sodium magnesium orthophosphate (NaMgPO4) (space group Pca2_1, no. 29) by r²SCAN+rVV10 -> cell volume per atom 13 Å³ per atom [expt.: NaMgPO4 (P212121): volume = 10.93 Å³/atom (diffraction)]
BaIn4 (space group I4/mmm, no. 139) by r²SCAN+rVV10 -> flat-surface solar absorptance 37 %, Q_LSP (−ε′/ε″) at 633 nm 0.01, reflectance (633 nm) 58 %, visible light transmittance of a film 10 nm thick 16 %, reflectance contrast between polarisations at 633 nm 1 points
TaGa3 (space group I4/mmm) by PET-OMAD-S (machine-learned potential) -> cell volume per atom 15 Å³ per atom [expt.: volume = 16.05 Å³/atom (diffraction)]
Cu2LaO4Y (space group P2/m, no. 10) by PBEsol+U -> cell volume per atom 16 Å³ per atom
Li4P (space group P-6m2, no. 187) by DFT-r2SCAN -> maximum local magnetic moment 0.10 μ_B, magnetization 0.13 T, magnitude of the spin polarisation of the Fermi-level density of states 3 %
AlO6Sb2Sc (space group P2_1/c, no. 14) by r²SCAN+rVV10 -> heat of formation -2.3 eV atom⁻¹
KHS (space group P21/m) by rev-vdW-DF2 -> heat of formation -0.8 eV atom⁻¹ [expt.: KHS (R-3m): formation enthalpy = -264 kJ/mol]
MoTe2 (space group P31m) by r²SCAN+rVV10 -> crystal density 7.47 g/cm³, ΔE vs. competing phases 138 meV per atom, atomization energy per atom 3.84 eV atom⁻¹, DOS at the Fermi level 0.22 per eV per atom [expt.: MoTe2 (P63/mmc): cohesive energy = 4.05 eV per atom (heats of formation); MoTe2 (hexagonal, P63/mmc): density = 7.7 g/cm³ (298 K)]